{"formula": "C28H14F10N4", "sg": "No. 2", "xc": "r2SCAN+rVV10", "E_form [eV/atom]": -0.3}
{"formula": "Zr3Pd4Ge4", "sg": "No. 71", "xc": "r2SCAN meta-GGA", "E_form [eV/atom]": -0.8}
{"formula": "TiRu", "sg": "No. 62", "measured": "TiRu (Pm-3m): formation enthalpy = -154 kJ/mol (calorimetry)", "xc": "r2SCAN meta-GGA", "E_form [eV/atom]": -0.5}
{"formula": "hexagonal La2O2S", "sg": "P-3m1", "measured": "formation enthalpy = -1724 kJ/mol (powder, average of compiled experimental values)", "xc": "vdW-DF2", "E_form [eV/atom]": -3.5}
{"formula": "Ge8S3Se4Te", "sg": "No. 123", "xc": "r2SCAN meta-GGA", "E_form [eV/atom]": -0.1}
{"formula": "Pt2IrTe6", "sg": "No. 162", "xc": "r2SCAN+rVV10", "E_form [eV/atom]": -0.4}
{"formula": "NbSiSb", "sg": "No. 129", "xc": "r2SCAN meta-GGA", "E_form [eV/atom]": -0.5}
{"formula": "Rb2EuCdBi2", "sg": "No. 115", "xc": "r2SCAN+rVV10", "E_form [eV/atom]": -0.7}
{"formula": "Ga3Al3N2As4", "sg": "No. 156", "xc": "N12", "E_form [eV/atom]": -0.1}
{"formula": "paramelaconite (Cu4O3)", "xc": "HSE06 hybrid DFT", "E_form [eV/atom]": -0.6}
{"formula": "LiBa2RuO6", "sg": "Fm-3m", "xc": "WC", "E_form [eV/atom]": -2.0}
{"formula": "InGaScP3", "sg": "No. 186", "xc": "GAM", "E_form [eV/atom]": -0.3}
{"formula": "Zr2VNiGe2", "sg": "No. 115", "xc": "MACE-MPA-0 (machine-learned potential)", "E_form [eV/atom]": -0.7}
{"formula": "SrAuHg4", "sg": "P-6", "xc": "r2SCAN meta-GGA", "E_form [eV/atom]": -0.3}
{"formula": "HfSn2GeO8", "sg": "Cmmm", "xc": "MS1", "E_form [eV/atom]": -2.2}
{"formula": "YBi2", "sg": "No. 140", "xc": "r2SCAN+rVV10", "E_form [eV/atom]": -0.6}